Within PET-MAD-S 1.6 (machine-learned potential), Hf$_{5}$Al$_{2}$N$_{3}$ (R$\bar{3}$m) (uniaxial strain ∥ [11$\bar{2}$0]: +0.5%) is found to have a mean atomic volume of 15 Å3/atom.
The (100) surface of Y2HgO4 (Fd-3m) was studied in r2SCAN (remark: may be polar), where its surface energy γ equals 1.1 J m-2.
As measured, (H3O)SbF6 (I213) has a volume of 11.78 Å³/atom (diffraction). Within r²SCAN+rVV10, (H$_{3}$O)SbF$_{6}$ (I2$_{1}$3) is found to have a mean atomic volume of 11 Å3/atom.
Within r2SCAN, SmPtGa (Pnma) is found to have a mean atomic volume of 20 Å3/atom.
YSc$_{2}$Pd$_{3}$ (P4/mmm) was studied in AM05, where its electronic density of states near the Fermi level (within about 0.2 eV) equals 0.688 states/eV per atom.
As measured, PdNiF6 (R-3) has a saturation moment per atom of 0.177 μB (LiSbF6 type, 4.2 K, magnetization vs 1/H). Within r²SCANh, PdNiF$_{6}$ (R$\bar{3}$) is found to have a total magnetic moment per atom of 0.2 μ_B/atom.
Within r2SCAN, Nd$_{2}$AlO$_{3}$N (I4mm) is found to have a C11 of 334 GPa, a C12 of 106 GPa, a C13 of 136 GPa, a C33 of 302 GPa, a C44 of 132 GPa and a C66 of 136 GPa.
amorphous P$_{0.05}$Te$_{0.49}$Se$_{0.46}$ was studied in r²SCAN+rVV10 (remark: a learned potential made the glass; its conductivities tend to be high), where its κ$_{min}$ (Cahill-Pohl, 300 K) equals 0.23 W m⁻¹ K⁻¹, its κ$_{min}$ (Cahill-Pohl, high-T limit) equals 0.24 W m⁻¹ K⁻¹, its v$_{L}$ equals 2.12 km/s and its shear wave velocity equals 1.12 km/s.